DFT results

Within PET-OMat-S (machine-learned potential), BaSrAg₂S₂Se in #8 is found to have a polycrystalline shear modulus in the Voigt-Reuss-Hill approximation of 19.66 GPa, a modulus of elasticity (Hill average) of 50.70 GPa, a highest Gamma-point phonon wavenumber of the calculated cell of 241.2 1/cm, a mixing energy relative to Ba₂Ag₂S₂Se and Sr₂Ag₂S₂Se in the C2/m structure of 5.414 meV atom⁻¹, a polycrystalline Poisson's ratio ν (Hill average) of 0.289 and a polycrystalline longitudinal elastic wave velocity vl of 3.635 km s⁻¹. CsLiAgCl2I in P21 was studied in PBEsol, where its polycrystalline shear modulus in the Voigt-Reuss-Hill approximation equals 3.34 GPa, its modulus of elasticity (Hill average) equals 8.91 GPa, its highest Gamma-point phonon wavenumber of the calculated cell equals 408.2 1/cm, its mixing energy relative to CsLi₂Cl₂I and CsAg₂Cl₂I in the P21/m structure equals 5.355 meV atom⁻¹, its polycrystalline Poisson's ratio ν (Hill average) equals 0.332 and its polycrystalline longitudinal elastic wave velocity vl equals 1.840 km s⁻¹. Cu2TaNbO6 in C2/m was studied in PBEsol, where its polycrystalline shear modulus in the Voigt-Reuss-Hill approximation equals 23.89 GPa, its modulus of elasticity (Hill average) equals 62.12 GPa, its highest Gamma-point phonon wavenumber of the calculated cell equals 894.6 1/cm, its mixing energy relative to CuNbO₃ and CuTaO₃ in the C2/m structure equals 2.618 meV atom⁻¹, its polycrystalline Poisson's ratio ν (Hill average) equals 0.300 and its polycrystalline longitudinal elastic wave velocity vl equals 3.745 km s⁻¹. Within SevenNet-0 (machine-learned potential), Ba₂SbSnAs in #11 is found to have a polycrystalline shear modulus in the Voigt-Reuss-Hill approximation of 7.38 GPa, a modulus of elasticity (Hill average) of 20.04 GPa, a highest Gamma-point phonon wavenumber of the calculated cell of 170.3 1/cm, a polycrystalline Poisson's ratio ν (Hill average) of 0.357, a polycrystalline longitudinal elastic wave velocity vl of 2.612 km s⁻¹ and a transverse acoustic velocity vT in polycrystalline form of 1.231 km s⁻¹. Within PET-OMat-S (machine-learned potential), Pb₂Sn₂S₂TeSe in #12 is found to have a polycrystalline shear modulus in the Voigt-Reuss-Hill approximation of 18.58 GPa, a modulus of elasticity (Hill average) of 46.39 GPa, a highest Gamma-point phonon wavenumber of the calculated cell of 210.6 1/cm, a polycrystalline Poisson's ratio ν (Hill average) of 0.248, a polycrystalline longitudinal elastic wave velocity vl of 2.891 km s⁻¹ and a transverse acoustic velocity vT in polycrystalline form of 1.673 km s⁻¹. When ZnSe (F-43m) at ambient pressure is measured, the shear modulus is 29.1 GPa and the Young's modulus is 69 GPa. Within PBEsol, 2H-zinc selenide (at 2 gigapascals) is found to have a polycrystalline shear modulus in the Voigt-Reuss-Hill approximation of 27.64 GPa, a modulus of elasticity (Hill average) of 73.71 GPa, an elastic stiffness constant C11 of 112.7 GPa, an elastic stiffness constant C12 of 59.51 GPa and an elastic stiffness constant C13 of 46.19 GPa. indium sulfide in #11 was studied in SOGGA, where its polycrystalline shear modulus in the Voigt-Reuss-Hill approximation equals 16.57 GPa, its modulus of elasticity (Hill average) equals 43.54 GPa, its polycrystalline Poisson's ratio ν (Hill average) equals 0.314, its polycrystalline longitudinal elastic wave velocity vl equals 3.582 km s⁻¹ and its transverse acoustic velocity vT in polycrystalline form equals 1.867 km s⁻¹. Within PBEsol, Hg3Cd5S8 in R3m is found to have a polycrystalline shear modulus in the Voigt-Reuss-Hill approximation of 16.94 GPa, a modulus of elasticity (Hill average) of 46.52 GPa, an elastic stiffness constant C11 of 89.97 GPa, an elastic stiffness constant C12 of 49.78 GPa and an elastic stiffness constant C13 of 43.77 GPa. GeSc₂S₄ in #119 was studied in PET-OMAD-S (machine-learned potential), where its polycrystalline shear modulus in the Voigt-Reuss-Hill approximation equals 41.01 GPa, its modulus of elasticity (Hill average) equals 103.2 GPa, its elastic stiffness constant C11 equals 169.3 GPa, its elastic stiffness constant C12 equals 37.49 GPa, its elastic stiffness constant C13 equals 17.80 GPa and its elastic stiffness constant C33 equals 158.1 GPa. SrPb₂F₆ in #71 was studied in PBEsol, where its polycrystalline shear modulus in the Voigt-Reuss-Hill approximation equals 26.81 GPa, its modulus of elasticity (Hill average) equals 71.87 GPa, its polycrystalline Poisson's ratio ν (Hill average) equals 0.340, its polycrystalline longitudinal elastic wave velocity vl equals 4.035 km s⁻¹ and its transverse acoustic velocity vT in polycrystalline form equals 1.985 km s⁻¹. WC-type molybdenum monocarbide was studied in PET-OMAD-S (machine-learned potential), where its polycrystalline shear modulus in the Voigt-Reuss-Hill approximation equals 212.2 GPa, its modulus of elasticity (Hill average) equals 522.5 GPa, its elastic stiffness constant C11 equals 560.4 GPa, its elastic stiffness constant C12 equals 168.4 GPa, its elastic stiffness constant C13 equals 181.0 GPa and its elastic stiffness constant C33 equals 761.0 GPa. LiPd₂Ni₉ in #164 was studied in PET-OMat-S (machine-learned potential), where its polycrystalline shear modulus in the Voigt-Reuss-Hill approximation equals 79.17 GPa, its modulus of elasticity (Hill average) equals 205.6 GPa, its elastic stiffness constant C11 equals 306.1 GPa, its elastic stiffness constant C12 equals 118.6 GPa, its elastic stiffness constant C13 equals 91.94 GPa and its elastic stiffness constant C33 equals 311.1 GPa. Within PET-OMAD-S (machine-learned potential), BaSrAg4Ge2Si2 in Amm2 is found to have a polycrystalline shear modulus in the Voigt-Reuss-Hill approximation of 39.01 GPa, a modulus of elasticity (Hill average) of 98.72 GPa, a highest Gamma-point phonon wavenumber of the calculated cell of 317.1 1/cm, a mixing energy relative to SrAg₂GeSi and BaAg₂GeSi in the I4mm structure of 4.155 meV atom⁻¹, a polycrystalline Poisson's ratio ν (Hill average) of 0.265 and a polycrystalline longitudinal elastic wave velocity vl of 4.228 km s⁻¹. Within MACE-MPA-0 (machine-learned potential), TaW₂Ti₄Cu₂ in #12 is found to have a polycrystalline shear modulus in the Voigt-Reuss-Hill approximation of 36.81 GPa, a modulus of elasticity (Hill average) of 102.1 GPa, a polycrystalline Poisson's ratio ν (Hill average) of 0.387, a polycrystalline longitudinal elastic wave velocity vl of 4.400 km s⁻¹, a transverse acoustic velocity vT in polycrystalline form of 1.892 km s⁻¹ and a Debye temperature from elastic wave velocities of 255.0 K. Li₂ZrBr₆ in #162 was studied in MACE-MPA-0+D3(BJ) (machine-learned potential), where its polycrystalline shear modulus in the Voigt-Reuss-Hill approximation equals 11.07 GPa, its modulus of elasticity (Hill average) equals 27.75 GPa, its elastic stiffness constant C11 equals 45.21 GPa, its elastic stiffness constant C12 equals 10.77 GPa, its elastic stiffness constant C13 equals 5.97 GPa and its elastic stiffness constant C33 equals 35.39 GPa. Within PET-OMat-S (machine-learned potential), WMoTaC₃ in #174 is found to have a polycrystalline shear modulus in the Voigt-Reuss-Hill approximation of 207.3 GPa, a modulus of elasticity (Hill average) of 514.0 GPa, an elastic stiffness constant C11 of 580.3 GPa, an elastic stiffness constant C12 of 180.3 GPa, an elastic stiffness constant C13 of 168.8 GPa and an elastic stiffness constant C33 of 791.4 GPa. Within PBEsol, Ga₇P₂As₄Sb in #160 is found to have a polycrystalline shear modulus in the Voigt-Reuss-Hill approximation of 40.99 GPa, a modulus of elasticity (Hill average) of 102.6 GPa, an elastic stiffness constant C11 of 128.8 GPa, an elastic stiffness constant C12 of 43.21 GPa, an elastic stiffness constant C13 of 33.72 GPa and an elastic stiffness constant C33 of 140.7 GPa. Within PBEsol, Na₉AsTe₃ in #221 is found to have a polycrystalline shear modulus in the Voigt-Reuss-Hill approximation of 13.13 GPa, a modulus of elasticity (Hill average) of 32.66 GPa, an elastic stiffness constant C11 of 33.57 GPa, an elastic stiffness constant C12 of 15.09 GPa and an elastic stiffness constant C44 of 16.61 GPa. Within PET-OMat-S (machine-learned potential), Sc₆Ir₃NiPd₂ in #65 is found to have a polycrystalline shear modulus in the Voigt-Reuss-Hill approximation of 52.29 GPa, a modulus of elasticity (Hill average) of 138.0 GPa, a highest Gamma-point phonon wavenumber of the calculated cell of 300.3 1/cm, a mixing energy relative to Sc₂IrPd and Sc₂IrNi in the P4/mmm structure of 7.516 meV atom⁻¹, a polycrystalline Poisson's ratio ν (Hill average) of 0.320 and a polycrystalline longitudinal elastic wave velocity vl of 4.681 km s⁻¹. Within PET-OMat-S (machine-learned potential), Mg₃Ti₂Ru in #123 is found to have a polycrystalline shear modulus in the Voigt-Reuss-Hill approximation of 26.60 GPa, a modulus of elasticity (Hill average) of 70.18 GPa, an elastic stiffness constant C11 of 164.7 GPa, an elastic stiffness constant C12 of 19.90 GPa, an elastic stiffness constant C13 of 53.58 GPa and an elastic stiffness constant C33 of 58.68 GPa. W₃IrPt₂ in #123 was studied in PBEsol, where its polycrystalline shear modulus in the Voigt-Reuss-Hill approximation equals 174.4 GPa, its modulus of elasticity (Hill average) equals 446.0 GPa, its elastic stiffness constant C11 equals 677.2 GPa, its elastic stiffness constant C12 equals 84.92 GPa, its elastic stiffness constant C13 equals 242.3 GPa and its elastic stiffness constant C33 equals 529.8 GPa. Ag2CdSiS2Se2 in Fmm2 was studied in PET-OMAD-S (machine-learned potential), where its polycrystalline shear modulus in the Voigt-Reuss-Hill approximation equals 14.87 GPa, its modulus of elasticity (Hill average) equals 41.23 GPa, its polycrystalline Poisson's ratio ν (Hill average) equals 0.387, its polycrystalline longitudinal elastic wave velocity vl equals 3.940 km s⁻¹, its transverse acoustic velocity vT in polycrystalline form equals 1.695 km s⁻¹ and its Debye temperature from elastic wave velocities equals 199.9 K. Within BLYP+D3, GeGaSbSe in P3m1 (remark: doubtful: it relaxed to a cell whose proportions differ from the given one's by over 8%) is found to have a polycrystalline shear modulus in the Voigt-Reuss-Hill approximation of 18.64 GPa, a modulus of elasticity (Hill average) of 47.02 GPa, an elastic stiffness constant C11 of 82.27 GPa, an elastic stiffness constant C12 of 21.47 GPa and an elastic stiffness constant C13 of 20.00 GPa. Ag₂SnGeBr₆ in #146 was studied in PBEsol, where its polycrystalline shear modulus in the Voigt-Reuss-Hill approximation equals 3.45 GPa, its modulus of elasticity (Hill average) equals 9.69 GPa, its elastic stiffness constant C11 equals 18.82 GPa, its elastic stiffness constant C12 equals 14.41 GPa and its elastic stiffness constant C13 equals 15.89 GPa.